Calculated properties

- ilmenite-type ZnTiO3 (R-3): r²SCAN+U+rVV10 shear modulus μ 65 GPa, E 177 GPa
- NiGeSbO6 (P-31c): r²SCAN+U shear modulus μ 81.8 GPa, E 210 GPa, lateral contraction ratio ν 0.28, mass per unit volume 6.10 g/cm^3, K 154 GPa, universal elastic anisotropy index 0.29
- Al2 Cu2 S3 Te1 (C2, monoclinic): DFT (r2SCAN) shear modulus μ 34.5 GPa, E 90.1 GPa, lateral contraction ratio ν 0.30, mass per unit volume 4.13 g/cm^3, K 76.6 GPa, universal elastic anisotropy index 0.79
- Ga3 Pt2 Si1 (Pn-3m, cubic): DFT (r2SCAN) shear modulus μ 23 GPa, E 66 GPa
- B4 Ta1 W3 (Pmm2, orthorhombic): DFT (r2SCAN) shear modulus μ 211 GPa, E 525 GPa, lateral contraction ratio ν 0.25, mass per unit volume 15.3 g/cm^3, K 344 GPa, universal elastic anisotropy index 0.19 [experimental value: Ta0.25W0.75B (alloy, Cmcm): bulk modulus 340 GPa (radial X-ray diffraction in a diamond-anvil cell)]
- Co1 Zr3 (Cmcm, orthorhombic): DFT (r2SCAN) shear modulus μ 39 GPa, E 105 GPa
- chalcopyrite ZnSiAs2 (I-42d): DFT (r2SCAN) shear modulus μ 48.7 GPa, E 121 GPa, lateral contraction ratio ν 0.24, mass per unit volume 4.71 g/cm^3, K 77.0 GPa, universal elastic anisotropy index 0.49 [experimental value: density 4.69 g/cm³ (298 K, pycnometry)]
- NdMnO3 (neodymium manganite) (Pnma, orthorhombic): r²SCAN+U shear modulus μ 68.9 GPa, E 179 GPa, lateral contraction ratio ν 0.30, mass per unit volume 6.80 g/cm^3, K 141 GPa, universal elastic anisotropy index 0.93